Simulation summary

Cd(BF4)I (C2) / vdW-DF-cx / average volume per atom 20 A^3/atom
KI (potassium iodide) (Cmcm, #63) / r2SCAN+rVV10 / pressure coefficient of the mean refractive index 34.50 10⁻³ per GPa / maximum M2 (longitudinal acoustic mode) 31.11 10⁻¹⁵ s³/kg / maximum Brillouin figure of merit n⁷p²/(ρv) 240.3 10⁻⁹ m² s/kg
NiI2Br2 (C2/m) / HSE / calculated lowest direct bandgap 1.45 eV
SrCuF3 (P2/m, #10) / HSE06+D3(BJ) / calculated minimum direct band gap 4.526 eV
Cs2TiSiS6 (P-1) / r2SCAN+rVV10 / net magnetization 0.0 Bohr magnetons per atom
Tl2GeI4 (P21212, #18) / r2SCAN+rVV10 / calculated Eg 2.2 eV
osbornite (titanium mononitride), external pressure of 3 GPa / GGA-PBEsol / electron-phonon coupling constant λ 0.657 / electron mean free path λ (300 K) 4.535 nm
Rh8Hg3Zn2Sn3 (Pm-3m, #221) / r²SCAN / shear modulus 63 GPa / Young's modulus E 169 GPa
Hf4Nb3Pt (P4/mmm, #123) / r²SCAN / mass density 12.76 g/cc / cohesive energy Ec 6.51 eV/atom / density of states at the Fermi level 1.46 per eV per atom
HfSiC2 (P3m1, #156) / optB88-vdW / lowest Γ-point phonon frequency excluding acoustic modes (imaginary reported as negative) 172.4 cm^-1
V2C (vanadium hemicarbide) (P-3m1, #164) / r2SCAN+rVV10 (remark: doubtful) / avg. Fermi velocity vF 2.149 10⁵ m/s
Mn2CrSbO6 (R3, #146) / r²SCAN / formation energy per atom -2.0 eV/atom
Li2CN2 (I4/mmm), +1.5% biaxial strain in the (001) plane / GGA-PBEsol / a-axis lattice constant 3.713 Å / c lattice constant 8.610 Å / mass density 1.508 g/cc / mean nearest-neighbour distance 1.570 Å / minimum distance from N to its nearest neighbors 1.236 Å / distance from nitrogen to the furthest atom in its first coordination sphere 1.236 Å [experiment: unstrained Li2CN2 (I4/mmm): a = 3.687, c = 8.668 Å (diffraction); unstrained Li2CN2 (tetragonal, I4/mmm): density = 1.51 g/cm³]
GaAl3O6 (Cm, #8), +1% uniaxial deformation along [100] / WC / calculated minimum direct band gap 3.654 eV [experiment: GaAl3O6 (alloy, R-3c): band gap = 7.88 eV (film, XPS energy-loss onset)]
CdZn2S3 (I-4m2) / GGA-PBEsol / average volume per atom 21 A^3/atom
(dimethylamino)trimethylsilane (DMATMS) at 380 °C / B3LYP-D3(BJ) energies with OrbMol vibrations in transition-state theory and a hole-coating simulation / common logarithm of the covered fraction of the less reactive surface -6.25